With r²SCAN, we obtain for Ni3S2 (space group Cmcm) an energy above hull (E<sub>hull</sub>) of 137 meV atom⁻¹, a cohesive energy E<sub>c</sub> of 4.27 eV atom⁻¹, an electronic DOS g(E<sub>F</sub>) of 0.50 per eV per atom, a bare electronic specific heat coefficient γ of 5.85 mJ/(mol K²) and a ρ of 6.57 g/cm³. Experiment gives Ni3S2 (R32) a cohesive energy of 4.3 eV per atom and a Sommerfeld coefficient of 8.1 mJ/(mol K²) (at low temperatures, by heat-pulse calorimetry). Experiment gives Ni3S2 (hazelwoodite, R32) a density of 5.91 g/cm³ (from unit cell).
With PBEsol+DMFT, we obtain for AlPdRh<sub>2</sub> (space group P4/mmm) a Sommerfeld parameter γ of 7.736 mJ/(mol K²).
Calculations on La2ScSnO (space group P4/mmm) with r²SCAN yield an energy above hull (E<sub>hull</sub>) of 107 meV atom⁻¹, a cohesive energy E<sub>c</sub> of 5.23 eV atom⁻¹, an electronic DOS g(E<sub>F</sub>) of 0.50 per eV per atom, a bare electronic specific heat coefficient γ of 5.95 mJ/(mol K²), a ρ of 6.43 g/cm³ and an energy of formation including the spin-orbit interaction of -1.637 eV atom⁻¹.
Calculations on 1H-AlCaSi with r²SCAN yield a molar heat capacity at constant volume at 50 K of 15.9 J/(mol K), a molar heat capacity at constant volume at 100 K of 39.0 J/(mol K), a molar heat capacity at constant volume at 200 K of 59.4 J/(mol K), a molar heat capacity at constant volume at 298 K of 66.9 J/(mol K), a molar heat capacity at constant volume at 600 K of 72.6 J/(mol K) and a molar heat capacity at constant volume at 1000 K of 74.1 J/(mol K).
With PBEsol+DMFT, we obtain for ZnRu<sub>2</sub>W (space group P4/mmm) a Sommerfeld parameter γ of 5.364 mJ/(mol K²).
Calculations on Li<sub>2</sub>K<sub>3</sub>F<sub>6</sub> (space group Fmmm) with r²SCAN yield an energy above hull (E<sub>hull</sub>) of 34 meV atom⁻¹, a cohesive energy E<sub>c</sub> of 3.74 eV atom⁻¹, an electronic DOS g(E<sub>F</sub>) of 0.30 per eV per atom, a bare electronic specific heat coefficient γ of 7.8 mJ/(mol K²) and a ρ of 2.58 g/cm³.
Calculations on DyAu₂Si₂ (space group I4/mmm, tetragonal) with r²SCAN (remark: 4f levels left out) yield an energy above hull (E<sub>hull</sub>) of 7 meV atom⁻¹, an electronic DOS g(E<sub>F</sub>) of 0.23 per eV per atom, a bare electronic specific heat coefficient γ of 2.70 mJ/(mol K²), a ρ of 11.13 g/cm³ and an energy of formation including the spin-orbit interaction of -0.596 eV atom⁻¹.
With r2SCAN+U, we obtain for BaLaBiNiO6 (space group P1) a molar heat capacity at constant volume at 50 K of 44 J/(mol K), a molar heat capacity at constant volume at 100 K of 105 J/(mol K), a molar heat capacity at constant volume at 200 K of 178 J/(mol K), a molar heat capacity at constant volume at 298 K of 210 J/(mol K), a molar heat capacity at constant volume at 600 K of 238 J/(mol K) and a molar heat capacity at constant volume at 1000 K of 245 J/(mol K).
Calculations on Ta<sub>3</sub>S<sub>2</sub> (space group Aem2) with r²SCAN yield a molar heat capacity at constant volume at 50 K of 27.0 J/(mol K), a molar heat capacity at constant volume at 100 K of 65.0 J/(mol K), a molar heat capacity at constant volume at 200 K of 100.5 J/(mol K), a molar heat capacity at constant volume at 298 K of 112.5 J/(mol K), a molar heat capacity at constant volume at 600 K of 121.5 J/(mol K) and a molar heat capacity at constant volume at 1000 K of 123.5 J/(mol K).
Calculations on Ni<sub>2</sub>LaP<sub>2</sub> (space group I4/mmm) (+2% biaxial strain in the (001) plane) with PBEsol+DMFT yield a Sommerfeld parameter γ of 5.105 mJ/(mol K²). Measurements on Ni2LaP2 (I4/mmm) find a Sommerfeld coefficient of 7.4 mJ/(mol K²) (at low temperatures, from the heat capacity, on a polycrystal).
Calculations on CoNpC<sub>2</sub> (space group Amm2) with r²SCAN yield an energy above hull (E<sub>hull</sub>) of 0.0 meV atom⁻¹, a cohesive energy E<sub>c</sub> of 6.30 eV atom⁻¹, an electronic DOS g(E<sub>F</sub>) of 0.40 per eV per atom, a bare electronic specific heat coefficient γ of 3.76 mJ/(mol K²), a ρ of 10.72 g/cm³ and an energy of formation including the spin-orbit interaction of -0.205 eV atom⁻¹.
Calculations on Zn<sub>2</sub>Cu<sub>4</sub>TiSc (space group P4/mmm) with r²SCAN yield an energy above hull (E<sub>hull</sub>) of 11 meV atom⁻¹, a cohesive energy E<sub>c</sub> of 3.63 eV atom⁻¹, an electronic DOS g(E<sub>F</sub>) of 0.49 per eV per atom, a bare electronic specific heat coefficient γ of 9.28 mJ/(mol K²) and a ρ of 7.23 g/cm³.
Calculations on Zr4C3P (space group Pm-3m) with GGA-PBEsol yield a mean coefficient of linear thermal expansion at T = 300 K of 7.742 10⁻⁶/K, a mean Gruneisen parameter ⟨γ⟩ (300 K) of 1.979, a constant-pressure heat capacity (Cp) at 300 K of 164.80 J/(mol K) and an entropy at 298.15 K of 163.68 J/(mol K).
With r²SCAN, we obtain for Al<sub>3</sub>O<sub>3</sub>N (space group R-3m) a vibrational entropy at 50 K of 0.7 J/(mol K), a vibrational entropy at 100 K of 6.3 J/(mol K), a vibrational entropy at 200 K of 36.4 J/(mol K), a vibrational entropy at 298 K of 73.5 J/(mol K), a vibrational entropy at 600 K of 167.3 J/(mol K) and a vibrational entropy at 1000 K of 249.9 J/(mol K).
Calculations on Au<sub>3</sub>AgMg<sub>4</sub> (space group R-3m) with r²SCAN yield an energy above hull (E<sub>hull</sub>) of 1 meV atom⁻¹, a cohesive energy E<sub>c</sub> of 3.02 eV atom⁻¹, an electronic DOS g(E<sub>F</sub>) of 0.28 per eV per atom, a bare electronic specific heat coefficient γ of 5.28 mJ/(mol K²), a ρ of 9.38 g/cm³ and an energy of formation including the spin-orbit interaction of -0.530 eV atom⁻¹.
Calculations on SnAg<sub>2</sub>YS<sub>4</sub> (space group P2/m) with r²SCAN yield an energy above hull (E<sub>hull</sub>) of 45 meV atom⁻¹, a cohesive energy E<sub>c</sub> of 4.04 eV atom⁻¹, an electronic DOS g(E<sub>F</sub>) of 0.16 per eV per atom, a bare electronic specific heat coefficient γ of 3.04 mJ/(mol K²), a ρ of 5.45 g/cm³ and an energy of formation including the spin-orbit interaction of -0.918 eV atom⁻¹.
Calculations on Ru<sub>2</sub>AmBa<sub>3</sub>O<sub>9</sub> (space group P6<sub>3</sub>/mmc) with r²SCAN yield an energy above hull (E<sub>hull</sub>) of 0.0 meV atom⁻¹, a cohesive energy E<sub>c</sub> of 5.51 eV atom⁻¹, an electronic DOS g(E<sub>F</sub>) of 0.13 per eV per atom, a bare electronic specific heat coefficient γ of 4.5 mJ/(mol K²) and a ρ of 7.46 g/cm³.
Calculations on GaNb<sub>4</sub>Ge (space group P4/mcc) with r²SCAN yield an energy above hull (E<sub>hull</sub>) of 59 meV atom⁻¹, a cohesive energy E<sub>c</sub> of 5.79 eV atom⁻¹, an electronic DOS g(E<sub>F</sub>) of 0.62 per eV per atom, a bare electronic specific heat coefficient γ of 8.82 mJ/(mol K²) and a ρ of 8.35 g/cm³.
Calculations on TaSc<sub>2</sub>Mg<sub>3</sub>N<sub>6</sub> (space group C2/m) with r²SCAN yield an energy above hull (E<sub>hull</sub>) of 76 meV atom⁻¹, a cohesive energy E<sub>c</sub> of 5.60 eV atom⁻¹, an electronic DOS g(E<sub>F</sub>) of 0.28 per eV per atom, a bare electronic specific heat coefficient γ of 8.0 mJ/(mol K²), a ρ of 5.49 g/cm³ and an energy of formation including the spin-orbit interaction of -1.439 eV atom⁻¹.
Calculations on AlTmSi (space group Cmcm) with r²SCAN yield an energy above hull (E<sub>hull</sub>) of 0.0 meV atom⁻¹, an electronic DOS g(E<sub>F</sub>) of 0.27 per eV per atom, a bare electronic specific heat coefficient γ of 1.89 mJ/(mol K²) and a ρ of 6.60 g/cm³.
Calculations on Bi<sub>2</sub>In<sub>5</sub>Mg<sub>4</sub> (space group P-1) with r²SCAN yield an energy above hull (E<sub>hull</sub>) of 120 meV atom⁻¹, a cohesive energy E<sub>c</sub> of 2.19 eV atom⁻¹, an electronic DOS g(E<sub>F</sub>) of 0.38 per eV per atom, a bare electronic specific heat coefficient γ of 9.9 mJ/(mol K²), a ρ of 6.34 g/cm³ and an energy of formation including the spin-orbit interaction of -0.057 eV atom⁻¹.
With r²SCAN, we obtain for ZnCa<sub>3</sub>Sr (space group P2<sub>1</sub>/m) an energy above hull (E<sub>hull</sub>) of 54 meV atom⁻¹, a cohesive energy E<sub>c</sub> of 1.95 eV atom⁻¹, an electronic DOS g(E<sub>F</sub>) of 0.81 per eV per atom, a bare electronic specific heat coefficient γ of 9.60 mJ/(mol K²) and a ρ of 2.29 g/cm³.
With PBEsol+DMFT, we obtain for Ir3Cu (space group P4/mmm) a Sommerfeld parameter γ of 6.196 mJ/(mol K²).
With PBEsol+DMFT, we obtain for ordered NbGa<sub>0.5</sub>Al<sub>1.5</sub> (space group R-3m) a Sommerfeld parameter γ of 4.383 mJ/(mol K²).